Calculated properties

DFT-r2SCAN predicts that Ag2Mg3(AsO4)3 (C2/c) has a nearest neighbours (As–O) of 1.68 Å, a nearest neighbours (Mg–O) of 2.04 Å and a nearest neighbours (Ag–O) of 2.10 Å. r²SCAN+rVV10 shifted to the HSE06 gap gives Al7Te10 (aluminum telluride) (R32) a calculated onset above band gap of 0.16 eV, an onset of direct absorption at 10 per μm of 3.19 eV, a direct absorption at 589 nm of 0.00 per μm and an efficiency of an ideal solar cell 0.5 μm thick by direct absorption of 13.2 %. PET-OMat-S (machine-learned potential) gives rhombohedral BaTiO3 (R3m) (+3% biaxial strain in the (10-10) plane) a volume of 14.1 Å³/atom. Experiment gives unstrained BaTiO3 (R3m) a volume of 12.85 Å³/atom (diffraction). DFT-r2SCAN predicts that the (0 0 1) surface plane of Co6AlGe (cobalt aluminum germanide) (P4/mmm) has a surface energy of 2.26 J/m2. DFT-r2SCAN gives TiNbCu2Ge4 (titanium niobium copper germanide) (P4mm) a states at the Fermi level of 0.20 per eV per atom. r²SCAN with spin–orbit coupling gives conduction electrons in TlBa2SbO6 (Fm-3m) (remark: The undoped crystal's own electrons and holes change the coefficient by 10 μV/K or more up to 10¹⁹ per cm³ at 600 K and up to 10¹⁹ at 900 K, and the second set's often at heavier doping and lower temperature too. Those values hang on the gap, and on giving electrons and holes the same relaxation time. r2SCAN usually makes a gap too narrow. HSE06 gives these bands a gap of 1.10 eV) a Seebeck coefficient at 900 K (doping 1e+18 per cm³) of -105 μV/K, a Seebeck coefficient at 900 K (doping 1e+19 per cm³) of -108 μV/K and a Seebeck coefficient at 900 K (doping 1e+20 per cm³) of -66 μV/K. DFT-r2SCAN predicts that Ta3Fe2 intermetallic (P4/mmm) has a reflectance (450 nm) of 54 %, a reflectance (550 nm) of 54 %, a reflectance (633 nm) of 54 % and a reflectance (650 nm) of 55 %. DFT-r2SCAN gives Ni6AlGe (P4/mmm) a mean Bader charge (Ni) of -0.36 e, a mean Bader charge (Al) of 2.02 e and a mean Bader charge (Ge) of 0.16 e. PBEsol+DMFT gives WPd2 intermetallic (I4/mmm) a largest lasting moment of a d shell in the paramagnet of 0.017 μB and a largest instantaneous moment of a d shell of 0.758 μB. DFT-r2SCAN predicts that Cs2AlTi2BO8 (Pna2_1) has a formation energy of -2.93 eV/atom. MS-PBEl gives In3GaTeS3 (Pm) (+1% biaxial strain in the (001) plane, other dimensions held) a calculated smallest direct gap of 1.536 eV. DFT-PBEsol predicts that Sr2PdPtH8 (strontium palladium platinum hydride) (C2/m) has a bulk modulus of 42 GPa.